{"formula": "selenium (Se)", "sg": "C2/m", "xc": "DFT-PBE", "computed Eg^dir [eV]": 1.21, "experiment": "Se (P3221): smallest direct gap 1.95 eV (at an unstated temperature)"}
{"formula": "Ga2InN3", "sg": "I-4m2", "xc": "DFT-PBEsol", "E_form [eV per atom]": -0.38}
{"formula": "NaBiSe2", "sg": "R-3m", "xc": "DFT-r2SCAN", "electronic dielectric constant": 9.19, "minimum optical phonon frequency at q = 0 [1/cm]": 65, "highest zone-centre phonon wavenumber with the longitudinal-optical (LO) correction [1/cm]": 200, "mean polar phonon frequency [1/cm]": 69}
{"formula": "PbGeS₂", "sg": "Pmc2₁", "xc": "rev-vdW-DF2", "net magnetization [μB per atom]": 0.00}
{"formula": "KBa₃Ge₄", "sg": "Pmm2", "xc": "DFT-r2SCAN", "lowest principal resistivity ρ_min at 300 K (phonon scattering only) [uOhm cm]": 52.32, "resistivity anisotropy ρ_max/ρ_min": 284.48, "phonon contribution to the resistivity at 77 K (Ziman formula, r2SCAN meta-GGA) [uOhm cm]": 19.07, "r2SCAN relative temperature coefficient of the electron-phonon resistivity, d(ln ρ)/dT, at 300 K [% per K]": 0.35, "r2SCAN Drude scattering time τ at 300 K [fs]": 12.8, "unscreened plasma frequency ωp from the r²SCAN functional [eV]": 2.00}
{"formula": "cubic perovskite cesium cadmium chloride", "xc": "DFT-r2SCAN", "mean atomic volume [A^3/atom]": 29.1, "experiment": "volume 28.12 Å³/atom (diffraction)"}
{"formula": "ZrCu2Cd", "sg": "Fm-3m", "case": "(110) surface", "xc": "DFT-r2SCAN", "surface energy [J/m^2]": 1.68}
{"formula": "FeBeSi", "sg": "I4mm", "xc": "DFT-r2SCAN", "rigidity modulus [GPa]": 189.5, "Young's modulus E [GPa]": 440}
{"formula": "LiYAu₂", "sg": "Fm3̄m", "xc": "r2SCAN, for the best-conducting or the mean polarisation", "energy ħω_pl of the lowest plasma resonance (highest-conductivity or mean polarisation) [eV]": 11.89}
{"formula": "BaPtIn₂", "sg": "Cmcm", "case": "wavelength: 633, thickness: 10", "xc": "PBE, from the optical spectrum", "ωp,intra [eV]": 3.74}
{"formula": "TlPN₂", "sg": "I4̄2d", "xc": "r2SCAN+rVV10", "calculated density [g cm⁻³]": 8.48, "signed distance to the hull of all other phases (positive above) [meV per atom]": 150, "atomisation energy per atom [eV per atom]": 4.12}
{"formula": "aluminum antimonide (AlSb)", "sg": "F4̄3m", "xc": "PBE+SOC", "mean atomic volume [A^3/atom]": 30.3, "experiment": "volume 28.86 Å³/atom (diffraction)"}
{"formula": "Sr₂LaTaO₆", "sg": "P2₁/c", "case": "temperature: 300", "xc": "DFT-r2SCAN", "largest principal value of the r2SCAN BTE lattice thermal conductivity tensor at 300 K [W/m·K]": 1.94, "isotopically pure average lattice thermal conductivity at 300 K (r2SCAN, BTE) [W/m·K]": 1.79, "Γ_4ph/Γ_total of heat-carrying phonons at 300 K (r2SCAN, BTE) [%]": 18, "phonon mean-free-path at a normalised accumulated thermal conductivity of 0.5 at 300 K (Peierls–Boltzmann equation, r²SCAN) [nm]": 12.7}
{"formula": "SrYS₂", "sg": "P6₃/mmc", "xc": "DFT-r2SCAN", "second-highest principal plasma energy divided by the highest": 1, "⟨ε2^inter⟩ (λ = 800–2500 nm)": 1.4, "average 700–1350 nm optical absorption per particle volume for a small spherical nanoparticle in water [μm² per μm³]": 3.5, "average 400–700 nm optical absorption per particle volume for a small spherical nanoparticle in water [μm² per μm³]": 18.7}
{"formula": "BaSrAl₈", "sg": "Cmmm", "xc": "PET-OMAD-S (machine-learned potential)", "bulk modulus B0 [GPa]": 51}
{"formula": "Al₄CrO₅(OH)₅", "sg": "Cmc2₁", "xc": "r2SCAN+rVV10", "maximum local magnetic moment [μB]": 2.37, "magnetization [T]": 0.00, "energy advantage of parallel spin alignment over the best alternative arrangement [meV per magnetic atom]": -1}
{"formula": "Li₃LuF₆", "sg": "R3", "xc": "DFT-r2SCAN", "mean atomic volume [A^3/atom]": 10.7}
{"formula": "gamma titanium aluminide", "case": "at 8 GPa", "xc": "DFT (LDA)", "N(E) within ~0.2 eV of EF [states/eV per atom]": 0.873, "Fermi velocity averaged over the Fermi surface [10⁵ m/s]": 3.797}
{"formula": "NH₃F", "sg": "R3̄m", "xc": "rev-vdW-DF2", "calculated density [g cm⁻³]": 1.47, "signed distance to the hull of all other phases (positive above) [meV per atom]": 118}
{"formula": "L12 Ni3Sn", "sg": "Pm-3m", "xc": "DFT (LDA)", "mean atomic volume [A^3/atom]": 12.0, "experiment": "volume 13.03 Å³/atom (diffraction)"}
{"formula": "ZrCo5", "sg": "F-43m", "xc": "DFT-r2SCAN", "calculated density [g cm⁻³]": 8.45, "atomisation energy per atom [eV per atom]": 4.99, "electronic DOS g(EF) [per eV per atom]": 1.00}
{"formula": "KY₂CuS₄", "sg": "Cmcm", "xc": "DFT-HSE06", "mean atomic volume [A^3/atom]": 22.9, "experiment": "volume 22.50 Å³/atom (diffraction)"}
{"formula": "ThBeB", "sg": "P6̄m2", "xc": "DFT-PBEsol", "ω_log [meV]": 19.3, "λL (clean limit) [nm]": 49, "clean-limit coherence length [nm]": 53, "spread of SC gap Δ(k) over the FS [%]": 19, "λ × mean-squared phonon energy [meV²]": 865}
{"formula": "V4C2N", "sg": "C2", "case": "compare: mixture", "xc": "DFT-PBE", "volume per atom (PBE) [A^3/atom]": 9.93, "energy of formation calculated with the PBE functional [eV per atom]": -0.713}